Simulation summary

crystal & space group & case & theory & remark & result & measured \\
\hline
strontium silver scandium telluride (SrAgScTe3) & P21/m & - & HSE06 + spin-orbit coupling & - & intrinsic thermopower at 900 K -45 μV K⁻¹ & - \\
intermetallic TiRhIr2Al4 & R-3m & - & DFT (r2SCAN) & - & density of states at the Fermi energy 0.41 per eV per atom & - \\
nickel tin sulfide (Ni5SnS) & P4/mmm & - & DFT (r2SCAN) & - & shear modulus G 60.4 GPa; elastic modulus (E) 163 GPa; Poisson's ratio ν 0.35; calculated density 8.63 g cm⁻³; hydrostatic bulk modulus 181 GPa & - \\
MgCu2Au6 & C2/m & - & DFT (r2SCAN) & - & real part of the relative permittivity at 633 nm -12; imaginary permittivity ε″ at 633 nm 5.4 & - \\
scandium ruthenium germanide (ScRuGe2) & Pbam & (100)-oriented surface, top layer 2 Sc, then ScGe2 & DFT (r2SCAN) & - & change in distance of the outermost Sc atoms from the slab midplane on relaxation -0.19 angstrom & - \\
intermetallic Fe4AgAl5 & P4/mmm & - & DFT (r2SCAN) & - & density of states at the Fermi energy 0.41 per eV per atom & - \\
SrAg2GeSeS3 & P1 & n-type conduction & HSE06 + spin-orbit coupling & - & Seebeck coefficient S at T = 900 K and doping concentration 1e+18 cm⁻³ -502 μV K⁻¹; Seebeck coefficient S at T = 900 K and doping concentration 1e+19 cm⁻³ -310 μV K⁻¹; Seebeck coefficient S at T = 900 K and doping concentration 1e+20 cm⁻³ -159 μV K⁻¹ & - \\
intermetallic Fe3Pt & Immm & - & DFT (LDA) & doubtful: it includes the strain energy of another functional's geometry & E_f 0.01 eV atom⁻¹ & - \\
Mn5Co6Ru & Cmmm & - & DFT (r2SCAN) & - & E_f -0.11 eV atom⁻¹ & - \\
C8H10ClN3O & P-1 & - & r²SCAN+rVV10 & - & bulk elastic modulus 15 GPa & - \\
Ca2Ga3Ge & Cm & - & DFT (r2SCAN) & - & interband part of Im ε(ω) at a photon energy of 0.5 eV 38; interband part of Im ε(ω) at a photon energy of 0.75 eV 34; interband part of Im ε(ω) at a photon energy of 1 eV 29; interband part of Im ε(ω) at a photon energy of 1.25 eV 28; interband part of Im ε(ω) at a photon energy of 1.5 eV 25; interband part of Im ε(ω) at a photon energy of 2 eV 19 & - \\
CH4N3Rb & Pnma & - & r²SCAN+rVV10 & - & electric field gradient (EFG) Vzz at rubidium nuclei -1.87 ×10²¹ V/m²; EFG asymmetry parameter η at the Rb site 0.51; Rb NQCC (absolute value) 6.05 MHz; highest nuclear quadrupole resonance frequency of rubidium 3.15 MHz; electric field gradient (EFG) Vzz at carbon nuclei 2.95 ×10²¹ V/m²; EFG asymmetry parameter η at the C site 0.54 & - \\
CaV5O7 & P21/c & - & r²SCAN+U & - & elastic tensor component C46 3.2 GPa & - \\
Ba4Y2Cu6O13 & Pmmm & - & DFT (r2SCAN) & - & axial thermal expansivity (1/a)(da/dT) at 300 K 6.0 ppm/K; linear thermal expansion coefficient αb at 300 K 11.2 ppm/K; αc(300 K) 26.0 ppm/K & - \\
lanthanum titanium oxide (La4Ti3O12) & R-3 & - & DFT-PBEsol & - & shear modulus G 77 GPa; elastic modulus (E) 200 GPa & - \\
NaGaSeS & Cc & - & r²SCAN+rVV10 & - & density-of-states mass of conduction electrons 0.27 m₀; effective DOS Nc (T = 300 K) 3.5e+18 cm⁻³; energy distance from the lowest conduction band to the next 1.06 eV; hole effective mass 0.74 m₀; mdh* 0.78 m₀; 300 K effective density of valence-band states NV 1.7e+19 cm⁻³ & - \\
SiS2 & Pna21 & (110)-oriented surface, 13.9 Å film & hybrid DFT (HSE06) & - & specific surface energy 0.58 J m-2 & - \\
V4S5Se2Te & P3m1 & - & DFT (LDA) & doubtful: it includes the strain energy of another functional's geometry & E_f -0.91 eV atom⁻¹ & - \\
zirconium tin telluride (ZrSnTe4) & P3m1 & - & rVV10 & - & V/N 33.0 Å³/atom & - \\
intermetallic ScMgZr2 & P4/mmm & - & DFT (r2SCAN) & - & Mg NQCC (absolute value) 2.95 MHz; highest nuclear quadrupole resonance frequency of magnesium 0.884 MHz; electric field gradient (EFG) Vzz at zirconium nuclei 1.13 ×10²¹ V/m²; EFG asymmetry parameter η at the Zr site 0.00; Zr NQCC (absolute value) 4.82 MHz; highest nuclear quadrupole resonance frequency of zirconium 1.45 MHz & - \\
yttrium platinum silver silicide (Y2Pt3AgSi4) & P-4m2 & - & DFT (r2SCAN) & metallic, and in good metals electrons carry most of the heat & bulk modulus divided by modulus of rigidity 2.68; longitudinal elastic wave velocity (vl) 4.96 km/s; shear wave velocity 2.47 km/s; average sound speed v_avg 2.78 km/s; θ_Debye 319 K; minimal lattice thermal conductivity (k_min) 0.82 W m-1 K-1 & - \\
lanthanum vanadium oxide (LaVO4) & P4/nbm & - & hybrid DFT (HSE06) & - & calculated min. direct gap 4.09 eV; bandgap calculated with spin–orbit coupling (SOC) 4.04 eV & LaVO4 (monoclinic monazite, P21/c): band gap 3.5 eV (powder) \\
barium gadolinium scandium oxide (BaGd2Sc2O7) & P42/mnm & - & DFT (r2SCAN) & - & vib. free energy (50 K) 56 meV/atom; vib. free energy (100 K) 54 meV/atom; vib. free energy (200 K) 43 meV/atom; vib. free energy (298 K) 23 meV/atom; vib. free energy (600 K) -74 meV/atom; vib. free energy (1000 K) -260 meV/atom & - \\
CdZn4Se5 & R3m & Cr on Zn's site, site 3a at 0 0 0.8, in the growth that favours it most & r²SCAN with HSE06 band edges & further charges may be stable & formation energy ΔEf with the Fermi level at the center of the bandgap 0.80 eV & - \\